[GW (G₀W₀@r2SCAN)] orthorhombic Ga2Te3 (gallium(III) telluride) in Imm2: calculated bandgap = 1.21 eV; vs experiment: Ga2Te3 (F-43m): band gap 1.3 eV
[r2SCAN] hexagonal LaSc5Al3 in P63/mcm: calculated bandgap = 0.00 eV
[HSE06+D3] C6H6In2F2O4 in P-1: calculated bandgap = 4.49 eV
[HSE06] rhombohedral CsZnP3O9 in R3: calculated bandgap = 7.01 eV
[r2SCAN+rVV10] monoclinic Zn3PAt3 in Pm: calculated bandgap = 1.67 eV
[r2SCAN+U] triclinic Ba2Cu4Te4O11Cl4 in P-1: calculated bandgap = 1.26 eV
[HSE06] rhombohedral Li2TlCrBr6 in R3: calculated bandgap = 2.27 eV
[HSE06] CeNiAl in P-62m: calculated bandgap = 0.00 eV
[OFR2] β-lead fluoride: calculated bandgap = 4.44 eV; vs experiment: band gap 5.84 eV (298 K, reflectance)
[LAK] rhombohedral Mg3Sc2O6 in R3m, keeping the Mg3Ga2O6 lattice: calculated bandgap = 3.26 eV
[PBEsol] Hf2Nb2CoNiGe4 in Cm: calculated bandgap = 0.00 eV
[HSE06] BN0.929As0.071 in P63/mmc, random alloy (remark: The cell didn't keep the structure that is given, since its atoms moved up to 2.0 Å from their sites and it was strained by 18%, so its values are those of a distorted form): calculated bandgap = 4.09 eV